{"compound": "PuNp2Ba3O9", "space_group": "C2/m, no. 12", "method": "r²SCAN", "theoretical lowest direct bandgap [eV]": 0.76, "theoretical E_g^SOC [eV]": 0.81}
{"compound": "C11H14N4O7", "space_group": "P-1, no. 2", "method": "HSE06", "theoretical lowest direct bandgap [eV]": 2.89, "theoretical E_g^SOC [eV]": 2.81}
{"compound": "NaTe", "space_group": "Pbcn", "method": "HSE06", "theoretical lowest direct bandgap [eV]": 1.21, "density [g/cm³]": 4.12, "decomposition energy (negative if stable) [meV atom⁻¹]": 6}
{"compound": "PdS2", "space_group": "P2_1/c, no. 14", "method": "HSE06", "theoretical lowest direct bandgap [eV]": 1.93, "theoretical E_g^SOC [eV]": 1.49, "experiment": "PdS2 (Pbca): band gap 0.7 eV"}
{"compound": "CrRb2F6", "space_group": "I4/mmm, no. 139", "method": "r²SCAN", "theoretical lowest direct bandgap [eV]": 0.80}
{"compound": "layered perovskite MgK2F4", "method": "HSE06", "theoretical lowest direct bandgap [eV]": 8.99, "theoretical E_g^SOC [eV]": 8.83}
{"compound": "monoclinic GeP", "method": "r²SCAN+D4", "theoretical lowest direct bandgap [eV]": 1.06, "experiment": "band gap 0.9 eV"}
{"compound": "BaRbAs", "space_group": "Pnma, no. 62", "method": "HSE06", "theoretical lowest direct bandgap [eV]": 1.66, "theoretical E_g^SOC [eV]": 1.66}
{"compound": "K(UO2)2(C2O4)2(OH)·2H2O", "space_group": "P21/m", "method": "HSE06", "theoretical lowest direct bandgap [eV]": 4.33, "theoretical E_g^SOC [eV]": 4.05, "theoretical spin-orbit-corrected direct band-gap energy [eV]": 4.05}
{"compound": "AlTmS3", "space_group": "Ama2, no. 40", "method": "HSE06", "remark": "4f levels left out", "theoretical lowest direct bandgap [eV]": 3.39}
{"compound": "C13H14BClN4O4", "space_group": "P-1, no. 2", "method": "HSE06", "theoretical lowest direct bandgap [eV]": 4.34, "theoretical E_g^SOC [eV]": 4.32}
{"compound": "β-AlNaO2", "method": "HSE06", "theoretical lowest direct bandgap [eV]": 5.74, "theoretical E_g^SOC [eV]": 5.68}